First-principles data

compound, symmetry, case, functional, calculated band gap [eV], measured
C15H13Cl2N5Zn, C2/c, -, HSE, 3.53, -
HgSO4, Pmn21, -, r²SCANh, 2.94, "band gap = 4.13 eV (298 K, UV-Vis-NIR transmittance)"
Ag2ZnSiS4, Pc, [001] axis strained uniaxially by +1%, B3PW91, 3.25, "unstrained Ag2ZnSiS4 (monoclinic, Pc): band gap = 3.28 eV (direct)"
Cd2Hg2ZnSe5, Cm, "biaxial ε∥ = -1.5%, (001) plane", LC-ωPBE, 5.35, -
Li3Ga, Fm-3m, -, r²SCAN+D3(BJ)-ATM, 0.00, -
TaCo2Al5, I4/mmm, P = 6 GPa, GGA-PBEsol, 0.00, -
La4GaBiN, Cmcm, -, r²SCAN+rVV10, 0.00, -
Zn4S2SeTe, Fmm2, -, HSE, 2.32, -